Simulation summary

Formula & Space group & Theory & Remark & Result & measured \\
\hline
MnTaSe4 & P2/m & r²SCAN+rVV10 & - & ΔE$_{hull}$ 26 meV atom⁻¹; crystal binding energy relative to isolated atoms 4.56 eV per atom; D(E$_F$) 0.33 per eV per atom; bare Sommerfeld coefficient 4.74 mJ/(mol K²); density ρ 6.77 g/cm^3; formation energy with SOC -0.791 eV per atom & - \\
KZr$_2$(AsO$_4$)$_3$ & R-3c, #167 & r2SCAN & - & phonon contribution to the entropy (T = 50 K) 45 J/(mol K); phonon contribution to the entropy (T = 100 K) 124 J/(mol K); phonon contribution to the entropy (T = 200 K) 275 J/(mol K); phonon contribution to the entropy (T = 298 K) 396 J/(mol K); phonon contribution to the entropy (T = 600 K) 657 J/(mol K); phonon contribution to the entropy (T = 1000 K) 873 J/(mol K) & - \\
Sr$_2$Ca$_2$As$_2$O & I4/mmm, #139 & r²SCAN+rVV10 & - & heat capacity at constant volume (50 K) 53.2 J/(mol K); heat capacity at constant volume (100 K) 110.6 J/(mol K); heat capacity at constant volume (200 K) 149.8 J/(mol K); heat capacity at constant volume (298 K) 162.4 J/(mol K); heat capacity at constant volume (600 K) 171.5 J/(mol K); heat capacity at constant volume (1000 K) 173.6 J/(mol K) & - \\
niobium(IV) selenide (NbSe2) & C2/m, #12 & PBEsol+DMFT & - & γ$_{el}$ 4.743 mJ/(mol K²) & NbSe2 (P63/mmc): Sommerfeld coefficient 19.08 mJ/(mol K²) (from 0.6 to 10 K, by relaxation calorimetry, on a single crystal) \\
Mo$_2$CrPdN & P4/mmm, #123 & PBEsol+DMFT & - & γ$_{el}$ 16.550 mJ/(mol K²) & - \\
RhVSe$_4$ & Pmn2$_1$, #31 & r²SCAN+rVV10 & - & ΔE$_{hull}$ 25 meV atom⁻¹; crystal binding energy relative to isolated atoms 4.28 eV per atom; D(E$_F$) 0.23 per eV per atom; bare Sommerfeld coefficient 3.30 mJ/(mol K²); density ρ 6.39 g/cm^3 & - \\
GdCo9Si2 & I41/amd & r2SCAN & - & ΔE$_{hull}$ 91 meV atom⁻¹; crystal binding energy relative to isolated atoms 4.87 eV per atom; D(E$_F$) 0.71 per eV per atom; bare Sommerfeld coefficient 20.0 mJ/(mol K²); density ρ 8.39 g/cm^3 & - \\
Co6Ga4MnOs & I4/mmm & PBEsol+DMFT & - & γ$_{el}$ 67.16 mJ/(mol K²) & - \\
Sr$_2$MgPt$_4$In$_3$ & P-4m2, #115 & r2SCAN & - & ΔE$_{hull}$ 57 meV atom⁻¹; crystal binding energy relative to isolated atoms 4.32 eV per atom; D(E$_F$) 0.45 per eV per atom; bare Sommerfeld coefficient 10.6 mJ/(mol K²); density ρ 9.52 g/cm^3; formation energy with SOC -0.762 eV per atom & - \\
Ni$_2$TeS$_6$ & P-31m, #162 & PBEsol+DMFT & - & γ$_{el}$ 13.464 mJ/(mol K²) & - \\
La$_6$In$_2$O & Fm-3m, #225 & r2SCAN & - & ΔE$_{hull}$ 93 meV atom⁻¹; crystal binding energy relative to isolated atoms 4.44 eV per atom; D(E$_F$) 0.77 per eV per atom; bare Sommerfeld coefficient 16.29 mJ/(mol K²); density ρ 6.62 g/cm^3 & - \\
orthorhombic-I zirconium oxide (ZrO2) & - & r2SCAN & - & phonon contribution to the entropy (T = 50 K) 1.8 J/(mol K); phonon contribution to the entropy (T = 100 K) 9.6 J/(mol K); phonon contribution to the entropy (T = 200 K) 30.9 J/(mol K); phonon contribution to the entropy (T = 298 K) 51.0 J/(mol K); phonon contribution to the entropy (T = 600 K) 95.7 J/(mol K); phonon contribution to the entropy (T = 1000 K) 132.0 J/(mol K) & ZrO2 (α, P21/c): standard entropy 50.36 J/(mol K) (298 K) \\
BaFeRhP2 & I-4m2 & PBEsol+DMFT & - & γ$_{el}$ 5.590 mJ/(mol K²) & - \\
SrTiRuP$_2$ & I-4m2, #119 & r2SCAN & - & ΔE$_{hull}$ 105 meV atom⁻¹; crystal binding energy relative to isolated atoms 5.00 eV per atom; D(E$_F$) 0.52 per eV per atom; bare Sommerfeld coefficient 6.20 mJ/(mol K²); density ρ 5.17 g/cm^3 & - \\
amorphous Si–C–N–H (25 at.% Si, 42 at.% C, 28 at.% N and 5 at.% H, ρ = 2.903 g/cm³) & - & r²SCAN+rVV10 & a learned potential made the glass; the alloy has partly unmixed & phonon entropy S$_{ph}$ (T = 300 K) 0.933 k_B per atom; zero-point vibrational energy (ZPVE) 141 meV atom⁻¹ & - \\
MnRuO3(SO4) & P-1 & PET-OMat, harmonic, on a structure that the potential relaxed and DFT didn't & - & upper-to-lower edge frequency ratio of the lowest phonon band gap (machine-learning potential, 1 if no gap) 1.03; MLIP zero-point energy E$_{ZPE}$ 80.1 meV atom⁻¹; vibrational entropy at 298 K from a machine-learning potential 173 J/(mol K) & - \\
SrBiSb$_2$ & P4/mmm, #123 & r²SCAN+rVV10 & - & ΔE$_{hull}$ 129 meV atom⁻¹; crystal binding energy relative to isolated atoms 3.00 eV per atom; D(E$_F$) 0.49 per eV per atom; bare Sommerfeld coefficient 4.56 mJ/(mol K²); density ρ 7.55 g/cm^3; formation energy with SOC -0.486 eV per atom & - \\
SrLa$_2$Sn$_9$ & P4/mmm, #123 & r2SCAN & - & ΔE$_{hull}$ 26 meV atom⁻¹; crystal binding energy relative to isolated atoms 3.75 eV per atom; D(E$_F$) 0.55 per eV per atom; bare Sommerfeld coefficient 15.6 mJ/(mol K²); density ρ 7.12 g/cm^3; formation energy with SOC -0.499 eV per atom & - \\
La$_2$Zn$_7$Ge & P-4m2, #115 & r2SCAN & - & ΔE$_{hull}$ 51 meV atom⁻¹; crystal binding energy relative to isolated atoms 2.63 eV per atom; D(E$_F$) 0.41 per eV per atom; bare Sommerfeld coefficient 9.6 mJ/(mol K²); density ρ 6.94 g/cm^3 & - \\
Y$_4$Ni$_3$In$_{16}$ & P4/mmm, #123 & r2SCAN & - & ΔE$_{hull}$ 29 meV atom⁻¹; crystal binding energy relative to isolated atoms 3.40 eV per atom; D(E$_F$) 0.36 per eV per atom; bare Sommerfeld coefficient 19.3 mJ/(mol K²); density ρ 7.60 g/cm^3 & - \\
HfV$_3$S$_3$Se$_5$ & P3m1, #156 & PBEsol+DMFT & - & γ$_{el}$ 65.82 mJ/(mol K²) & - \\
YbPd2As2 & I4/mmm & r2SCAN & - & ΔE$_{hull}$ 33 meV atom⁻¹; crystal binding energy relative to isolated atoms 4.01 eV per atom; D(E$_F$) 0.48 per eV per atom; bare Sommerfeld coefficient 5.70 mJ/(mol K²); density ρ 9.57 g/cm^3; formation energy with SOC -0.816 eV per atom & - \\
Pd$_2$Ni & P-1, #2 & PBEsol+DMFT & - & γ$_{el}$ 35.07 mJ/(mol K²) & - \\
Sc2Pd4Sn3 & P-3m1 & r2SCAN & - & ΔE$_{hull}$ 113 meV atom⁻¹; crystal binding energy relative to isolated atoms 4.49 eV per atom; D(E$_F$) 0.44 per eV per atom; bare Sommerfeld coefficient 9.36 mJ/(mol K²); density ρ 8.73 g/cm^3; formation energy with SOC -0.681 eV per atom & - \\
Ge$_2$Se$_3$S & Cm, #8 & r²SCAN+rVV10 & - & heat capacity at constant volume (50 K) 54.6 J/(mol K); heat capacity at constant volume (100 K) 91.8 J/(mol K); heat capacity at constant volume (200 K) 126.6 J/(mol K); heat capacity at constant volume (298 K) 138.0 J/(mol K); heat capacity at constant volume (600 K) 146.4 J/(mol K); heat capacity at constant volume (1000 K) 148.8 J/(mol K) & - \\
HfNbO4 & C2/m & PBEsol+DMFT & - & γ$_{el}$ 5.700 mJ/(mol K²) & - \\
olivine-type NaTbGeO$_4$ & - & r2SCAN & - & phonon contribution to the entropy (T = 50 K) 10.5 J/(mol K); phonon contribution to the entropy (T = 100 K) 39.2 J/(mol K); phonon contribution to the entropy (T = 200 K) 100.1 J/(mol K); phonon contribution to the entropy (T = 298 K) 149.8 J/(mol K); phonon contribution to the entropy (T = 600 K) 254.8 J/(mol K); phonon contribution to the entropy (T = 1000 K) 340.2 J/(mol K) & - \\
RhTiS$_3$ & P2$_1$/m, #11 & PET-MAD, harmonic, at constant volume, on a structure that the potential relaxed and DFT didn't & - & harmonic heat capacity at 298 K by a learned potential 111.0 J/(mol K) & - \\
TaVNi & Amm2 & PBEsol+DMFT at 600 K with a fixed double counting & - & magnetic-ion contribution to the states at the poorer edge of the DMFT gap (0 if there is no gap or a wide band sets it) 0.00 %; electronic heat capacity coefficient by DMFT 7.44 mJ/(mol K²) & - \\
Cu7Ni & Fm-3m & PBEsol+DMFT & - & γ$_{el}$ 7.160 mJ/(mol K²) & - \\
SrMgIn$_2$Ga & I-4m2, #119 & r2SCAN & - & ΔE$_{hull}$ 49 meV atom⁻¹; crystal binding energy relative to isolated atoms 2.63 eV per atom; D(E$_F$) 0.24 per eV per atom; bare Sommerfeld coefficient 2.80 mJ/(mol K²); density ρ 5.22 g/cm^3 & - \\
La$_5$Co$_2$Sn & I4/mcm, #140 & r2SCAN & - & ΔE$_{hull}$ 73 meV atom⁻¹; crystal binding energy relative to isolated atoms 4.30 eV per atom; D(E$_F$) 0.64 per eV per atom; bare Sommerfeld coefficient 12.00 mJ/(mol K²); density ρ 6.81 g/cm^3; formation energy with SOC -0.257 eV per atom & - \\